First-principles data

tin monosulfide (No. 62), -1.2% uniaxial strain parallel to [001]
functional: optB86b-vdW
volume per atom: 24 Å^3/atom
observed: unstrained SnS (Pnma): volume = 24.19 Å³/atom (diffraction)

wolframite-type nickel molybdate
functional: r2SCAN+U
electron effective mass along the c axis: 1.8 m_0
effective mass of electrons along the crystallographic b axis: 2.0 m_0
m_e* along a: 4.4 m_0

Al3ScSe4Te2 (No. 5)
functional: MACE-MPA-0 (machine-learned potential)
Γ-point frequency of the computational cell's topmost phonon branch: 316.3 cm⁻¹

Ir4CrV3 (No. 65)
functional: r2SCAN
mean Cr spin moment together with the spin it induces in its surroundings: 1.94 Bohr magnetons

BeLiP (No. 129), H_i, under the most favorable growth conditions for the defect
functional: r2SCAN with HSE06 band edges
remark: further charges may be stable
formation energy E_f of the defect with charge +1 for a Fermi level at the top of the valence band: 1.28 eV
formation energy E_f of the defect with charge -1 for a Fermi level at the top of the valence band: 3.21 eV

Be2ZnMgSe3S (No. 6)
functional: HSE06 with spin-orbit coupling where it matters, at 300 K
density of states effective mass of holes calculated with the HSE06 hybrid functional: 0.66 m_0

GaNH3F3 (No. 39)
functional: HSE06
computed E_g: 7.7 eV

Ti2SnO6 (P-31m), F on O's site
functional: HSE06
ε(+/0) − E_v: 3.47 eV
E_c − ε(+/0): 0.00 eV

Au4Cr (No. 12), +4.5% equibiaxial strain in (001)
functional: PBEsol
DOS near E_F (about ±0.4 eV): 0.507 states/eV per atom
Γ-point frequency of the computational cell's topmost phonon branch: 195.4 cm⁻¹
maximum spin magnetic moment on a single atom: 3.587 Bohr magnetons
energy difference ΔE with respect to the unstrained lattice: 32.13 meV/atom
half-trace of the in-plane stress tensor (compression negative): 6.040 GPa
observed: unstrained Au4Cr (Au4X structure, I4/m): ordered moment = 3.2 μB (for Cr, literature magnetic measurement)

Cmc21 WP2(010) on P-1 HfZrO4(001) [baddeleyite (001)]
functional: r2SCAN+rVV10
remark: this method failed a lab check: work of separation
work of separation W_sep: 0.91 J/m^2

La6AgAuO12 (C2/m), -4.5% biaxial strain in the (001) plane, other dimensions held
functional: MACE-MPA-0 (machine-learned potential)
energy difference ΔE with respect to the unstrained lattice: 69.81 meV/atom
half-trace of the in-plane stress tensor (compression negative): -17.50 GPa

GaZnAu2Y (No. 119)
functional: r2SCAN
Fermi-level density of states: 0.43 per eV per atom

ScNbO4 (Pnc2), interstitial Nb
functional: DD-RSH-CAM
remark: further charges may be stable
ε(5+/4+) − E_v: 3.35 eV
E_c − ε(5+/4+): 2.56 eV
ε(4+/3+) − E_v: 3.47 eV
E_c − ε(4+/3+): 2.43 eV
ε(3+/+) − E_v: 4.20 eV
E_c − ε(3+/+): 1.71 eV

In2Pd4LuMg (No. 166), -0.75% uniaxial strain parallel to [0001]
functional: v2-sregTM
DOS near E_F (about ±0.2 eV): 0.366 states/eV per atom

gallium phosphide, S_P-Te_P complex
functional: HSE06
metastable ε(2+/+) − E_v: 1.92 eV
metastable E_c − ε(2+/+): 0.32 eV

Mn2CuCs3Cl9 (No. 12)
functional: r2SCAN+U+rVV10
average Bader volume per Cs atom: 33.5 Å³
average Bader volume per Cu atom: 11.1 Å³
average Bader volume per Mn atom: 11.2 Å³
average Bader volume per Cl atom: 27.7 Å³